Crystal & Symmetry & Case & Functional & Remark & Result & lab value \\
\hline
NaKO & No. 129 & - & the Bethe-Salpeter equation (on r2SCAN's bands) & - & BSE binding energy of the lowest singlet exciton 0.646 eV; first bright exciton energy above S_1 0.000 meV; total oscillator strength of the first bright excitonic transition 2.44 per nm³; singlet–triplet exchange splitting of the lowest exciton 110.4 meV & - \\
K2NbO4H & No. 8 & - & r2SCAN & - & electronic part of the relative permittivity at the r²SCAN level 3.62 & - \\
PtFeHf2 & No. 225 & - & r2SCAN & the magnetic order is undecided & magnetic moment 0.0 Bohr magnetons per atom & - \\
Sb2TeSe2 & No. 11 & - & r2SCAN+rVV10 & - & volumetric mass density 5.77 g/cm^3; energy relative to competing phases 21 meV atom⁻¹ & - \\
SbI & C2/m & - & an independent-particle absorption spectrum (r2SCAN, shifted to HSE06's gap) & - & E(α = 1 μm⁻¹) 1.34 eV; ε_∞ (IPA) 10.10; calculated blueshift of the optical absorption onset from the electronic band gap 0.03 eV & - \\
CuTeCl & No. 6 & - & r2SCAN+rVV10 & - & calculated band gap E_g 0.2 eV & CuTeCl (I41/amd): optical gap 1.4 eV (single crystal, 298 K, spectral reflectance) \\
LiKTe & No. 129 & - & PBEsol & - & average volume per atom 29 Å³ per atom & volume 30.12 Å³/atom (diffraction) \\
BeMgO2 & No. 122 & - & r2SCAN & - & bulk modulus K 164 GPa & - \\
AuLaGe & No. 186 & -0.75% biaxial strain parallel to (0001) & LDA & doubtful & DOS near E_F (about ±0.2 eV) 0.207 states/eV per atom & - \\
GaP & - & -1% biaxial strain parallel to (111) & GFN1-xTB (tight binding) & - & average volume per atom 22 Å³ per atom & unstrained GaP (F-43m): volume 20.24 Å³/atom (diffraction) \\
SnNiLa(211) & No. 62 & nonmagnetic calculation & r2SCAN & - & surface energy 1.0 J m⁻² & - \\
Bi2LaLiO7 & No. 119 & shear strain of +5.4% between the [100] and [001] directions & LDA & - & mean nearest-neighbour distance 2.116 Å; shortest bond length from La to its first coordination sphere 2.575 Å; d_max from La to its first coordination shell 2.877 Å & - \\
cubic perovskite RbZnF3 & Pm-3m & on the lattice of KZnF3 & PBE & - & m_e* 0.43 m_0 & - \\
LiInF4 & Pbcn & - & HSE06 & - & calculated direct band gap 6.63 eV & - \\
NiTcF6 & P42nm & - & r2SCAN & - & magnetic moment 0.1 Bohr magnetons per atom & - \\
CuTlSe & No. 62 & - & r2SCAN+rVV10 & - & average volume per atom 23 Å³ per atom & - \\
ordered SnS1.75Se0.25 & No. 6 & Sn_i[0] center, 24-atom host supercell & r2SCAN+D3(BJ) & - & largest atomic shift in the host crystal 1.177 Å & - \\
C15 LaNi2 & Fd-3m & - & PBEsol & - & average volume per atom 16 Å³ per atom & volume 16.56 Å³/atom (diffraction) \\
TaSb & P-6m2 & - & PET-OMAD, Reuss's bound at 300 K (on a structure that the potential relaxed and DFT didn't) & - & Reuss bulk modulus at 300 K from a machine-learning interatomic potential 128 GPa & - \\
MnO(OH) & Cm & double counting: following, kelvin: 600 & PBEsol+DMFT at 600 K, paramagnetic & - & DMFT gap in the paramagnetic phase 2.1 eV; largest PM-state long-lived site magnetic moment along one axis calculated with DMFT 3.9 Bohr magnetons; highest DMFT-calculated instantaneous local moment along the quantization axis 3.99 Bohr magnetons & - \\
monoclinic NiNaO2 & - & - & a test of r2SCAN's magnetic order (no splitting calculated) & - & mean altermagnetic spin-splitting energy calculated with the HSE06 hybrid functional 0.000 eV & - \\
(P4NH3S4)(NH3) & P1 & - & r2SCAN+D4 & - & volumetric mass density 1.78 g/cm^3 & - \\
MoWS2Se2 & No. 8 & isolated sheet, number of layers: 1 & PBE+D3(BJ) & - & energy of cleavage 0.6 J m⁻² & - \\
VNaN2 & No. 122 & - & PBE & - & volumetric mass density 3.06 g/cm^3; cohesive energy 4.98 eV per atom & - \\
TaScO4 & No. 7 & at 6 GPa & PBEsol & - & static k value 21 & - \\
Ta3GeC & No. 140 & - & PBE & - & volumetric mass density 13.53 g/cm^3; energy relative to competing phases 264 meV atom⁻¹; cohesive energy 7.44 eV per atom; total DOS at the Fermi energy 0.69 per eV per atom & - \\
VCl4 & P2/m & - & r2SCAN+U+rVV10 & - & average volume per atom 23 Å³ per atom & - \\
NpOSe & No. 129 & - & r2SCAN & - & ΔH_f -2.7 eV per atom & - \\
NiAs-type ScTe & - & - & PET-OMAD-S (machine-learned potential) & - & elastic modulus C44 62.35 GPa; Poisson's ratio (Voigt–Reuss–Hill average) 0.320; longitudinal sound velocity v_l (polycrystalline) 4.101 km/s; polycrystalline shear wave velocity 2.112 km/s; θ_D from elastic constants 242.3 K & - \\
Heusler AlPd2Zr & No. 225 & - & PBEsol & - & average volume per atom 16 Å³ per atom & - \\
Sr2SbI & No. 166 & - & r2SCAN+rVV10 & - & ΔH_f -1.6 eV per atom & - \\
PbBeF4 & I41/a & temperature: 300 & Boltzmann equation in PET-MAD, on a structure that the potential relaxed and DFT didn't & - & average lattice thermal conductivity at 300 K from the Boltzmann transport equation with a machine-learned potential 1.28 W/(m·K); largest eigenvalue of the κ_l tensor at 300 K (MLIP + BTE) 1.45 W/(m·K); smallest eigenvalue of κ_lat (ML potential, phonon BTE, T = 300 K) 0.93 W/(m·K); κ_L anisotropy (max/min) at 300 K from the phonon BTE with an ML potential 1.56; isotopically pure mean κ_L at 300 K (MLIP, BTE) 1.28 W/(m·K); mean frequency-normalised phonon linewidth at 300 K from MLIP-based Boltzmann transport 7.8 % & - \\